Fe8NbZr3 in R3m, rhombohedral was studied in r2SCAN + SOC, where its magnetic anisotropy constant equals 0.013 MJ/m³ and its spin magnetisation equals 0.97 T.
Se2Si in P3_221, trigonal was studied in HSE06, where its calculated smallest direct gap equals 2.717 eV.
Within r2SCAN, ScAlGe2 in I4/mmm is found to have a volume of 17.7 Å³ per atom.
the ordered Hf0.5Ti0.5N(10-10) surface in P-3m1, trigonal (3.6 Å film) was studied in PBEsol, where its surface energy equals 2.98 J/m².
Co5Ni7 in Cmmm was studied in r2SCAN, where its elastic constant (C44) equals 151 GPa, its elastic constant (C55) equals 152 GPa and its elastic constant (C66) equals 54.5 GPa.
Within r2SCAN, ScCo4Sn2Ge4 in I-42m is found to have a resistivity times mean free path along worst axis of 34.1 ×10⁻¹⁶ Ω m².
Within PET-OMat-S+D3(BJ) (machine-learned potential), AgAsCdS4 in I-4, tetragonal (remark: without LO-TO splitting) is found to have a top optical phonon of 392 cm⁻¹.
A Sb_Nd center in Ba2NdO6Sb in R-3, rhombohedral was studied in r2SCAN with HSE06 band edges, where its emission width at 300 K (electron capture at charge +1) equals 0.64 eV.
Al4NP3 in Amm2, orthorhombic (+1.5% biaxial strain in the (001) plane) was studied in HSE06, where its calculated smallest direct gap equals 0.309 eV.
Within r2SCAN, BaPtSn in C2/m, monoclinic is found to have a field gradient Vzz (Ba) of -7.04 ×10²¹ V/m², a field gradient's asymmetry (Ba) of 0.12, a quadrupole coupling size (Ba) of 40.2 MHz, a highest NQR line (Ba) of 20.1 MHz, a field gradient Vzz (Sn) of 15.6 ×10²¹ V/m² and a field gradient's asymmetry (Sn) of 0.81.
Co2NZr4 in Fd-3m, cubic was studied in r2SCAN, where its net moment equals 0.00 μB per atom.
LaP5 in P2_1/m, monoclinic was studied in r2SCAN, where its elastic constant (C11) equals 132 GPa, its elastic constant (C12) equals 37.3 GPa, its elastic constant (C13) equals 35.6 GPa, its elastic constant (C22) equals 157 GPa, its elastic constant (C23) equals 25.7 GPa and its elastic constant (C33) equals 34.8 GPa.
Within r2SCAN, Mn3S6Ti in R3, rhombohedral is found to have a bulk modulus of 84 GPa.
Cu2O3Si in P1, triclinic was studied in r2SCAN, where its energy of formation equals -1.72 eV per atom.
Within r2SCAN, N2NaNb in R-3m, rhombohedral is found to have a bulk modulus of 143 GPa.
KNa2O9P3 in P-1, triclinic was studied in r2SCAN, where its highest polar longitudinal frequency equals 1352 cm-1.
Within r2SCAN, the Ge2Mg5Sr(103) surface in Immm, orthorhombic is found to have a surface energy of 0.71 J/m².
Within r2SCAN+rVV10, C7H11O15S2Sc3 in P-1 is found to have a mean electron mass of 17.00 electron masses.
AgC2Cu in C2/m, monoclinic was studied in AM05, where its density of states within about 0.2 eV of the Fermi level equals 0.348 states/eV per atom and its mean Fermi velocity equals 6.289 10⁵ m/s.
Within r2SCAN+rVV10, C10H5ClO3 in P-1 is found to have a hole mass (along [110]) of 2.7 m_e.
Within r2SCAN, the MgPt2Si2(11-1) surface in C2/m, monoclinic is found to have a work function of 4.21 eV.
Co2GeV in Fm-3m, cubic was studied in r2SCAN, where its unscreened plasma energy of free electrons equals 3.22 eV, its lowest plasmon equals 21.18 eV, its sunlight absorbed by an opaque piece equals 49 %, its daylight through a 10 nm film equals 13 % and its mean interband ε2 from 800 to 2500 nm equals 13.
Within r2SCAN with HSE06 band edges, a C_Sb center in half-Heusler NiSbY is found to have a unpaired electrons (charge +2) of 1 and a unpaired electrons (charge -1) of 0.00.
Within r2SCAN, YVO4 in I41/amd is found to have a shear modulus of 52.8 GPa, a Young's modulus of 141 GPa, a Poisson ratio of 0.33, a density of 4.24 g/cm³, a hydrostatic bulk modulus of 137 GPa and a universal anisotropy index of 2.5. As measured, YVO4 (I41/amd) has a Young's modulus of 133 GPa, a density of 4.22 g/cm³ (298 K) and a bulk modulus of 130 GPa (powder, high-pressure X-ray diffraction in nitrogen). As measured, YVO4 (I41/amd) has a Poisson's ratio of 0.33 (single crystal, Nd-doped).
AgScSe2 in R3m, rhombohedral (+3% uniaxial strain along [0001], other dimensions held) was studied in PET-OMat-S+D3(BJ) (machine-learned potential), where its energy relative to the unstrained cell equals 7.918 meV/atom and its uniaxial stress, positive in tension equals 3.583 GPa.
Within r2SCAN, from the optical spectrum, MnN9Si4Ta2 in P3m1, trigonal is found to have a plasma energy of the free electrons of 1.12 eV.
Ca2CdSe3 in Cc was studied in ensemble Monte Carlo (on r2SCAN's valleys corrected by HSE06), where its fall of the electrons' velocity between the field of its maximum and twice that field equals 33 %, its maximum drift velocity of electrons equals 1.18 10⁷ cm/s, its field at which electrons reach 90% of their maximum velocity equals 79 kV/cm, its electron mobility along the field by Monte Carlo equals 160 cm²/(V s), its field at the electrons' peak velocity equals 100 kV/cm and its mean energy of electrons at 100 kV/cm equals 0.292 eV.
GeHfSe3 in Pnma, orthorhombic was studied in r2SCAN+rVV10 shifted to the HSE06 gap, where its calculated onset above band gap equals 0.14 eV, its onset of direct absorption at 10 per μm equals 2.17 eV, its direct absorption at 589 nm equals 2.5 per μm and its efficiency of an ideal solar cell 0.5 μm thick by direct absorption equals 24.2 %.
MoSnSSe3 in P3m1 was studied in rVV10, where its lowest optical phonon at the zone centre (negative if imaginary) equals 21.60 cm⁻¹.
CuGa4AlTe8 in P-42m (-3% uniaxial strain along [001]) was studied in HSE06, where its lattice constant a equals 5.993 Å, its lattice constant c equals 11.68 Å, its density equals 5.501 g/cm³, its mean distance to the nearest neighbour equals 2.606 Å, its shortest distance from Al to its first shell of neighbours equals 2.627 Å and its longest distance from Al to its first shell of neighbours equals 2.627 Å.
Within PBEsol+DMFT at 600 K, Sr3Ta5O15 in P4/mbm is found to have a magnetic ions' share of the states at the poorer edge of the gap by DMFT, taken as 0 if there is no gap or a wide band sets it of 0.00 %.
C14H10N6O4Zn in Cc, monoclinic was studied in r2SCAN + SOC, where its valence spin splitting equals 0.00 meV and its conduction spin splitting equals 0.00 meV.